Calculated properties

We ran r2SCAN on BiCu3S3 (P212121) and found that its ratio of bulk to shear moduli (K/G) is 2.98, its compressional wave velocity is 3.17 km/s, its shear-wave speed c_s is 1.53 km/s, its mean sound velocity v_m is 1.72 km/s, its T_D is 191 K and its minimum lattice thermal conductivity is 0.48 W/(m K). When BaCa2Ga2 (I4/mmm) is calculated with r2SCAN, the imaginary part of the dielectric constant due to interband transitions at 0.5 eV is 49, the imaginary part of the dielectric constant due to interband transitions at 0.75 eV is 24, the imaginary part of the dielectric constant due to interband transitions at 1 eV is 22, the imaginary part of the dielectric constant due to interband transitions at 1.25 eV is 18, the imaginary part of the dielectric constant due to interband transitions at 1.5 eV is 17 and the imaginary part of the dielectric constant due to interband transitions at 2 eV is 14. When hafnium silicate (Cmmm, #65) ((010) biaxial strain, ε = -2.4%) is calculated with MACE-MPA-0 (machine-learned potential), the average volume per atom is 9.7 Å^3/atom. In the lab, unstrained HfSiO4 (I41/amd) shows a volume of 10.73 Å³/atom (diffraction). We ran r²SCAN+U+rVV10 on MnGa2I2Br6 (C2/m, #12) and found that its T_N is 2.3 K, its mean-field estimate of the ordering temperature is 3.2 K, its asymptotic Curie temperature is -3.4 K, its bandwidth of spin-wave excitations is 0.34 meV, its spin-wave velocity v_sw (maximum) is 0.29 km/s and its lowest magnon propagation speed is 0.16 km/s. When RbLu(SO4)2 (P2/c, #13) is calculated with r2SCAN, the shortest S–O bond length is 1.45 Å, the shortest Lu–O bond length is 2.22 Å and the shortest Rb–O bond length is 2.97 Å. We ran r²SCAN+rVV10 on face-centered cubic Pd(100) on top of cubic CaSe(100) and found that its shortest interatomic distance across the interface is 2.45 Å and its interface dipole Δ is 1.81 eV. When ordered HfS1.5Te0.5 (P3m1, #156) is calculated with HSE06+D3(BJ), the calculated band gap is 0.00 eV. When ZrCo4Zn8 (I4/mmm) is calculated with r2SCAN, the ε′(633 nm) is -2.2 and the imaginary part of the dielectric function at 633 nm is 20. When NiSn(BO3)2 (R-3) is calculated with r²SCAN+U (remark: without LO-TO splitting), the highest phonon wavenumber at q = 0 (without LO–TO splitting) is 1249 1/cm. We ran r2SCAN on Ba2Sr2Zn3Si5 (P-6m2, #187) and found that its average QTAIM charge of Ba is 1.20 e, its average QTAIM charge of Sr is 1.40 e, its average QTAIM charge of Zn is -0.20 e and its average QTAIM charge of Si is -0.92 e. We ran HSE06 on Pb2MgCrO6 (I4/m, #87) (remark: doubtful) and found that its calculated minimum direct energy gap is 1.300 eV. When a sheet of InI3 is calculated with HSE06, the calculated minimum direct energy gap is 2.975 eV and the m_h* (harmonic average over directions) is 0.617 m₀. We ran r2SCAN on MgHfCu2 (Fm-3m, #225) and found that its mean Bader atomic volume of magnesium is 5.5 Å3, its mean Bader atomic volume of hafnium is 15.6 Å3 and its mean Bader atomic volume of copper is 20.7 Å3. We ran HSE06 + SOC on hole carriers in ordered Mg0.75Cd0.25Te (P-4m2, #115) and found that its thermopower S with 1e+18 carriers/cm³ at 900 K is 669 μV/K, its thermopower S with 1e+19 carriers/cm³ at 900 K is 471 μV/K, its thermopower S with 1e+20 carriers/cm³ at 900 K is 277 μV/K and its thermopower S with 1e+21 carriers/cm³ at 900 K is 114 μV/K. When CaCoOS (Cmc2_1, #36) is calculated with HSE06, the calculated band gap is 3.19 eV. When BeGa2O4 (Pnma, #62) is calculated with HSE06, the calculated minimum direct band gap is 5.46 eV. When C14H18Cl2N2S2 (P2_1/c, #14) is calculated with r²SCAN+rVV10, the calculated band gap is 2.31 eV. When CaY5Bi6 (C2/m, #12) is calculated with r²SCAN+rVV10, the bare intraband plasma frequency ħω_p is 2.73 eV, the lowest plasmon excitation energy is 14.51 eV, the interband threshold energy E_ib is 0.44 eV, the solar absorptance of an opaque sample is 61 %, the luminous transmittance T_lum for a 10 nm thin film is 42 % and the hyperbolic bandwidth is 0.00 eV. When the (110) surface of SrCaYTaO6 (P-1) is calculated with r2SCAN, the surface energy γ is 1.24 J/m2. When non-crystalline Ga23Zn21.2O55.8 is calculated with r2SCAN (remark: a learned potential made the glass), the zero-frequency dielectric constant is 11.886. When C20H20Cl2N4PtS4 (P-1, #2) is calculated with r²SCAN+rVV10, the mean Bader atomic volume of nitrogen is 13.5 Å3, the mean Bader atomic volume of hydrogen is 5.6 Å3, the mean Bader atomic volume of platinum is 20.3 Å3, the mean Bader atomic volume of carbon is 11.0 Å3, the mean Bader atomic volume of sulfur is 26.4 Å3 and the mean Bader atomic volume of chlorine is 35.4 Å3. We ran r2SCAN on Sc3ZrTi (Amm2, #38) and found that its elastic stiffness C44 is 37.6 GPa, its elastic stiffness C55 is 23.3 GPa and its elastic stiffness C66 is 45.2 GPa. When the point defect Al_Ga in alpha-gallium fluoride (under the most favorable growth conditions for the defect) is calculated with r²SCAN with HSE06 band edges, the ΔH_f (E_F = E_VBM + E_g/2) is -0.07 eV. We ran r²SCAN with HSE06 band edges on the point defect N_O in zircon-type cerium(IV) silicate and found that its zero-phonon transition energy for hole capture by the q = -1 defect is 2.00 eV, its reorganization energy for hole capture by the q = -1 defect is 0.84 eV, its average phonon energy for hole capture in charge state -1 is 56 meV, its lower bound on the HR factor for hole capture at charge -1 is 15.0, its classical barrier ΔE_b for non-radiative hole capture in the -1 charge state is 0.40 eV and its PL band maximum ħω_max for radiative capture of a VBM hole in charge state -1 is 1.16 eV. When iron monoboride (Pnma, #62) (↑↑↓↓ spin order) is calculated with PBEsol+SOC, the largest local magnetic moment (spin contribution) is 1.010 μ_B, the highest atom-resolved orbital moment m_L in absolute value is 0.042 μ_B and the energy referenced to the calculation started from parallel spins is 98.49 meV per Fe atom. When FeB (Pnma) is measured, the ordered moment is 1.1 μB (for Fe, 4 K, magnetisation). When MnFe3Al4 (P4/mmm, #123) is calculated with PBEsol, the shear modulus is 106 GPa and the Young's modulus is 265 GPa. When V3PO7 (R3m, #160) (↑↑ spin arrangement) is calculated with LDA+U, the largest local magnetic moment (spin contribution) is 1.496 μ_B. When BaPb3Dy2Ta2O12 (P21) (temperature: 300) is calculated with Boltzmann equation in r²SCAN, the average lattice thermal conductivity at 300 K from the Boltzmann transport equation with r2SCAN is 1.08 W/(m K), the lowest directional κ_L at 300 K (r2SCAN, phonon BTE) is 0.98 W/(m K), the κ_L,max/κ_L,min at 300 K (r2SCAN, BTE) is 1.21, the average frequency-normalised phonon broadening at 300 K at the r2SCAN level is 5.2 % and the relative coherence contribution to the lattice thermal conductivity at 300 K (r2SCAN) is 55 %. When EuAg2GeSe4 (I222, #23) is calculated with r²SCAN+rVV10, the average volume per atom is 24.6 Å^3/atom. When Y2Ir2Ga (Immm, #71) is calculated with r2SCAN, the electric field gradient V_zz at Y is -7.29 ×10²¹ V/m², the (V_xx − V_yy)/V_zz at the Y site is 0.36, the electric field gradient V_zz at Ga is 13.7 ×10²¹ V/m², the (V_xx − V_yy)/V_zz at the Ga site is 0.56, the Ga NQCC (absolute value) is 56.5 MHz and the position of the highest-frequency peak in the gallium NQR spectrum is 29.7 MHz. When Sc2GaS (C2/m) is calculated with LDA, the DOS within ~0.4 eV of E_F is 0.429 states/eV per atom. When GeSbSe3 (R-3) is calculated with rVV10, the lowest zone-center optical phonon frequency (negative if imaginary) is 34.53 1/cm.